HSE06 gives barium fluosilicate (BaSiF₆) (R3̄m) an atomic volume of 13.3 Å³/atom. In experiments on it, the volume is 13.08 Å³/atom (diffraction). r²SCAN predicts that MgSrO₂ (P3₁21) has an atomic volume of 15.3 Å³/atom. HSE06+D3 predicts that Sn₂As₂Se₅ (P3̄m1) (+4.5% [11̄00]/[0001] shear strain) has a calculated Eg (direct) of 0.583 eV, a strain energy per atom of 1.547 meV per atom and a τ of 0.340 GPa. PBEsol gives CdInAsS (R3m) a formation energy of -0.39 eV/atom. HSE06 predicts that ordered PbCdSe₀.₅S₀.₅Te (Pm) has a lowest Γ-point phonon frequency excluding acoustic modes (imaginary reported as negative) of 32.44 cm⁻¹. r²SCAN predicts that MgCuBiS₃ (P2₁/m) has a formation energy of -0.72 eV/atom. r²SCAN gives Ca₂Ba₃Si₂N₆ (C2/c) (at T = 600 K) a size of cubic forces relative to harmonic forces in per cent for classical thermal motion of 21, a four-phonon percentage of the total scattering rate of heat-carrying phonons of 12 and a percentage of κ_lat carried by phonon coherences of 28. r²SCAN gives InAuMgCa (C2/m) a ρλ along the worst axis of 22.7 ×10⁻¹⁶ Ω m². r²SCAN gives Co₅LaP₃ (Cmcm) a Vzz(La) of 3.37 ×10²¹ V/m², an electric field gradient asymmetry η at the lanthanum nucleus of 0.78, a La quadrupolar coupling magnitude of 16.8 MHz and a highest La NQR frequency of 3.37 MHz. HSE06 gives interstitial O in amorphous La2Hf2O7 (remark: this method failed its lab check; a learned potential made the glass) a standard deviation over sites of the +1/0 transition level above the valence band edge of 0.15 eV, a standard deviation over sites of the 0/-1 transition level above the valence band edge of 0.25 eV, a standard deviation over sites of the -1/-2 transition level above the valence band edge of 0.38 eV and a standard deviation over sites of the 0/-2 transition level above the valence band edge of 0.29 eV. WC gives AlPdTi (P6₃/mmc) an average DOS within approximately ±0.2 eV of the Fermi level of 0.749 states/eV per atom. HSE06 gives MoTi₃ (Immm) a lowest Γ-point phonon frequency excluding acoustic modes (imaginary reported as negative) of 115.2 cm⁻¹. GFN1-xTB (tight binding) predicts that B₂NP (Pmc2₁) (under biaxial strain of -3.6% in the (100) plane, other dimensions fixed) has a calculated band gap of 2.62 eV. HSEsol predicts that CdI (R3̄m) has a formation energy of -0.47 eV/atom. r2SCAN+rVV10 predicts that the 119Sn Mössbauer parameters of SnAg₄Sr₂Sb₃ (P4̄m2) has a δ(Sn) relative to CaSnO₃ or SnO₂ of 2.49 mm/s, a nuclear quadrupole splitting of Sn of 1.93 mm/s, a Vzz(Sn) of -23.3 ×10²¹ V/m² and an electric field gradient asymmetry η at the tin nucleus of 0.00. r²SCAN predicts that InAl7N8 (Cm) has an avg. Bader charge (In) of 1.54 e, an avg. Bader charge (Al) of 2.48 e and an avg. Bader charge (N) of -2.36 e. r²SCAN gives CuTi₃N (Cmcm) an ε2^inter(3 eV) of 12 and an ε2^inter(5 eV) of 7.1. PBEsol gives Ca2FeO3 (Immm) a formation energy of -2.41 eV/atom. r²SCAN predicts that AlMo₂V₃ (P4/mmm) has a NN V–Mo separation of 2.60 Å and a NN V–Al separation of 2.70 Å. r2SCAN+rVV10 predicts that the RhSi(100)/NbIr(101) interface has a work of separation (WoS) of 3.82 J m-2, a smallest cross-interface atomic separation of 2.41 Å and a junction contact potential of 0.278 eV. r2SCAN+rVV10 predicts that C₁₁H₁₄N₃O₅P (P1̄) has a Vzz(P) of -6.44 ×10²¹ V/m² and an electric field gradient asymmetry η at the phosphorus nucleus of 0.83. r2SCAN+rVV10 predicts that OsCs₂Br₅Cl (I4mm) has a VB1–VB2 splitting in the spin channel of the VBM of 0.44 eV. r²SCAN gives Sn₄Rh₄La₃ (I4̄3m) a local magnetic moment on La of 0.11 μ_B and a local magnetic moment on Rh of 0.12 μ_B. r2SCAN with HSE06 band edges gives a Ba(Rb) center in HoNaRb₂F₆ (I4/m) (remark: further charges may be stable) an emission bandwidth at 300 K for hole capture by a center of charge 0 of 0.80 eV. r2SCAN+rVV10 gives the MgF₂(101)/InPO₄(010) interface a work of separation (WoS) of 0.787 J m-2, a smallest cross-interface atomic separation of 2.03 Å and an interface dipole potential step ΔV of -1.09 eV. r²SCAN gives UY₂Li₃S₆ (C2/m) a NN Li–S separation of 2.67 Å, a NN Y–S separation of 2.74 Å and a NN U–S separation of 2.80 Å. r²SCAN predicts that BiAuAgPd (F4̄3m) has a Pd 4d orbital occupancy per atom of 9.5, a palladium 4d band centre (filled states only, Fermi level at zero) of -2.58 eV, an Ag 4d orbital occupancy per atom of 9.9, a silver 4d band centre (filled states only, Fermi level at zero) of -4.74 eV, an Au 5d orbital occupancy per atom of 9.7 and a gold 5d band centre (filled states only, Fermi level at zero) of -4.79 eV. r²SCAN gives CoPd2Sn3Te3 (Pca21) a formation energy of -0.31 eV/atom. HSE06 gives MgV2O6 (Amm2) a high-frequency dielectric constant of 3.16, a refraction index of 1.78, a birefringence Δn of 0.408, an electronic zero-frequency reflectivity R(0) of 0.079 and an electronic polarisability of 13.3 Å³ per formula unit. r2SCAN+rVV10 gives PdTe2 (P-3m1) (at 300 K) a median group speed of heat-carrying modes in the direction of best heat conduction of 1.4 km s⁻¹ and a median relaxation time of heat-carrying phonons along the highest-κ direction of 12 ps. r²SCAN gives CoIrSb6 (C2/m) an electron DOS effective mass of 0.18 mₑ, a 300 K effective density of conduction-band states NC of 1.9e+18 cm^-3, an energy of the next conduction band above the lowest one of 0.02 eV, a hole effective mass of 0.079 mₑ, a density-of-states mass md* for holes of 0.065 mₑ and an effective density of states in the valence band at 300 K of 4.2e+17 cm^-3. HSE06 gives CuTa₃ (Cmmm) an average DOS within approximately ±0.2 eV of the Fermi level of 0.648 states/eV per atom and an average electron speed at the Fermi level of 5.205 10⁵ m/s.